formula & space group & case & method & remark & result & experiment \\
\hline
monoclinic Cs$_{2}$NaLi$_{2}$I$_{5}$ & C2/m & - & r²SCAN+rVV10 & - & formation energy per atom -1.57 eV per atom & - \\
tetragonal Al$_{2}$BAs$_{3}$ & I$\bar{4}$m2 & - & PBEsol & - & minimum optical phonon frequency ω$_{min}$ at the Γ point (imaginary modes negative) 80.83 cm-1; directionally averaged lattice thermal conductivity κ$_{L}$ at 300 K 38.64 W/(m·K); phonon thermal conductivity κ$_{ph}$ in the plane normal to c at 300 K 44.49 W/(m·K); mean κ$_{lat}$ of the monoisotopic crystal at T = 300 K 39.01 W/(m·K) & - \\
orthorhombic HfSnSe$_{2}$S & Pnma & - & HSE06+D3 & - & total magnetic moment per atom 0.00 μB/atom & - \\
cubic BaPdSi & P2$_{1}$3 & - & r2SCAN & - & r2SCAN plasma frequency 2.24 eV; 300 K resistivity of 8-nm-wide square nanowires calculated with the r²SCAN functional 88.4 μΩ cm; phonon contribution to the resistivity at 77 K (Ziman formula, r2SCAN meta-GGA) 6.05 μΩ cm; phonon-limited (1/ρ)(dρ/dT) at T = 300 K from r2SCAN 0.37 % per K; Drude relaxation time at 300 K 25.1 fs; r2SCAN electrical resistivity anisotropy ratio (max/min) 1 & - \\
Ba2CuPdO4 & Pmma & - & r2SCAN & - & formation energy per atom -1.80 eV per atom & - \\
Ruddlesden–Popper Cs$_{2}$SnI$_{2}$Cl$_{2}$ & I4/mmm & - & HSEsol & - & volume per atom 41.4 Å^3/atom & - \\
CsK2Cd3P3 & P63/mcm & - & HSE06 & - & calculated E$_{g}$ (direct) 0.97 eV & - \\
Pr2Ga & P63/mmc & - & r2SCAN & 4f moments left out; the magnetic order is undecided & largest atom-resolved magnetic moment 0.28 μB; magnetisation μ$_{0M}$ 0.10 T; absolute DOS spin polarization at E$_{F}$ 46 %; lowest energy among non-FM spin configurations, referenced to FM 1 meV per magnetic atom & - \\
triclinic BaPbP$_{2}$Se$_{6}$ & P$\bar{1}$ & - & HSE06 & - & calculated E$_{g}$ (direct) 2.81 eV & - \\
rhombohedral TaTe$_{2}$ & R$\bar{3}$m & sheet, 2-layer & PBE+D3(BJ) & - & cleaving energy 0.62 J/m^2 & - \\
ZnTe & - & under biaxial strain of -1.5% in the (001) plane & HSE06 & - & calculated E$_{g}$ (direct) 2.297 eV & unstrained ZnTe (F-43m): band gap = 2.26 eV (298 K) \\
trigonal Pt$_{2}$ZrO$_{6}$ & P$\bar{3}$1m & temperature: 300, grain: 20 & Boltzmann equation in PET-MAD (on a structure that the potential relaxed and DFT didn't) & - & Λ at κ$_{cum}$/κ$_{L}$ = 0.5 (MLP-based phonon BTE, 300 K) 67.1 nm; direction-averaged κ$_{L}$ for 20 nm grains at 300 K from the phonon BTE with an MLIP 7 W/(m·K) & - \\
rhombohedral PbSnO$_{3}$ & R3c & - & PBEsol & - & static dielectric constant κ 50.7 & PbSnO3 (phase not stated): static permittivity = 12 (ceramic, 293 K, at 1 MHz) \\
AuCu3-type ScIn3 & Pm-3m & - & PBEsol & - & bulk modulus 66 GPa & - \\
monoclinic Ge$_{2}$BiSbTe$_{5}$ & Cm & (010)-oriented surface, 6.1-Å-thick slab & WC & - & surface electron affinity χ 3.63 eV & - \\
CaCu5-type YNi$_{5}$ & - & - & PBE & - & density of electronic states g(E) within roughly 0.4 eV on either side of the Fermi level 1.102 states/eV per atom; electron spin polarization in an energy window around E$_{F}$ -26.39 %; maximum atom-resolved spin moment 0.300 μB & - \\
alpha-PbF$_{2}$ & Pnma & (010)-oriented surface, 7.7-Å-thick slab & PBEsol & - & surface ionization potential (IP) 6.61 eV & - \\
BaCuBS3 & Pnma & - & r2SCAN & - & total magnetic moment per atom 0.00 μB/atom & - \\
orthorhombic As$_{2}$O$_{3}$ & Cmc2$_{1}$ & - & r²SCAN+rVV10 & - & hole self-trapping energy 0.24 eV; STH level depth 1.29 eV & - \\
trigonal ScGaAlN$_{3}$ & P3m1 & using the ScInAlN$_{3}$ cell parameters & HSEsol & - & calculated E$_{g}$ (direct) 3.155 eV & - \\
BeHPO₄·2H₂O & P1, No. 1 & - & r²SCAN+rVV10 & - & total magnetic moment per atom 0.00 μB/atom & - \\
NiAs-type SnCu & P6$_{3}$/mmc & at a pressure of 2 GPa & SevenNet-l3i5 (machine-learned potential) & - & volume per atom 18.8 Å^3/atom & SnCu (P63/mmc) at ambient pressure: volume = 19.33 Å³/atom (diffraction) \\
orthorhombic Bi$_{2}$CoO$_{2}$F$_{4}$ & Cmce & - & r²SCAN+rVV10 & - & D$_{calc}$ 8.19 g/cm³; energy above the convex hull of competing phases 37 meV/atom; cohesive energy of the solid 4.25 eV per atom & - \\
shandite Ni$_{3}$Sn$_{2}$S$_{2}$ & - & - & PBEsol & - & density of electronic states g(E) within roughly 0.2 eV on either side of the Fermi level 0.508 states/eV per atom & - \\